DFT results

Calculations on Cs2Hg3I8 (Cm) with r2SCAN yield an atomic volume of 48.2 A^3/atom. In experiments on it, the volume is 45.23 Å³/atom (294 K, diffraction).
Calculations on TaRuCu (I4mm) with r2SCAN-L yield an atomic volume of 14.7 A^3/atom.
With PBEsol, we obtain for MoP2 (P6/mmm) an atomic volume of 13.5 A^3/atom.
With r2SCAN+U, we obtain for CuZn4O5 (I-4) an atomic volume of 11.6 A^3/atom.
Calculations on W2AlPt (Pmmm) with MACE-MPA-0 (machine-learned potential) yield an atomic volume of 15.4 A^3/atom.
With PET-OMat-S+D3(BJ) (machine-learned potential), we obtain for SO3 (P2_1/c) an atomic volume of 13.5 A^3/atom. In experiments on SO3 (P21/c), the volume is 13.78 Å³/atom (diffraction).
With r2SCAN+rVV10, we obtain for NiSiP2 (P3m1) an atomic volume of 16.6 A^3/atom.
With PBEsol, we obtain for VNi2Sn (P2_1/m) an atomic volume of 13.5 A^3/atom. Measurements on VNi2Sn (Fm-3m) find a volume of 13.74 Å³/atom (diffraction).